First-principles data

We ran PBEsol on tetragonal AgPd2Fe (P4/mmm, No. 123) and found that its volume per atom is 14 Å³ per atom. We ran HSE06 on tetragonal B2PAs (I-42d, No. 122) (+1.6% [001] uniaxial strain) and found that its volume per atom is 13 Å³ per atom. We ran vdW-DF-cx on rhombohedral HfSeH2 (R3m, No. 160) and found that its volume per atom is 12 Å³ per atom. We ran r2SCAN+U on 6H-CrBaO3 and found that its volume per atom is 13 Å³ per atom. When tetragonal Al2InSc5 (I4/mcm, No. 140) is calculated with r2SCAN, the volume per atom is 22 Å³ per atom. We ran r2SCAN+rVV10 on orthorhombic TaAgRb2Te4 (Fddd, No. 70) and found that its volume per atom is 37 Å³ per atom. When orthorhombic FeYB4 (Pbam, No. 55) is calculated with r2SCAN, the volume per atom is 10 Å³ per atom. When unstrained AlCuO2 (P63/mmc) is measured, the volume is 9.99 Å³/atom (diffraction). We ran PET-OMat-S (machine-learned potential) on 2H-AlCuO2 (+0.8% [11-20] uniaxial strain) and found that its volume per atom is 10 Å³ per atom. When LaAgGa2 (Pnma) is calculated with r2SCAN, the volume per atom is 21 Å³ per atom. When tetragonal NiPtHfSi2 (I-4m2, No. 119) is calculated with PBEsol, the volume per atom is 14 Å³ per atom. We ran r2SCAN on orthorhombic PtTa8 (Fmmm, No. 69) and found that its volume per atom is 18 Å³ per atom. We ran vdW-DF-cx on monoclinic Al12Zn6MnW4V (Pm, No. 6) and found that its volume per atom is 14 Å³ per atom. When SnHf2C MAX phase (P6_3/mmc, No. 194) is calculated with r2SCAN, the volume per atom is 17 Å³ per atom. Experiment gives Sr2Ge (Pnma) a volume of 33.67 Å³/atom (diffraction). When cubic Sr2Ge (Fm-3m, No. 225) is calculated with r2SCAN, the volume per atom is 37 Å³ per atom. When monoclinic TiCs2Se3 (C2/m, No. 12) is calculated with r2SCAN+rVV10, the volume per atom is 38 Å³ per atom. When monoclinic AlAu6Si (C2/c, No. 15) is calculated with r2SCAN, the volume per atom is 18 Å³ per atom.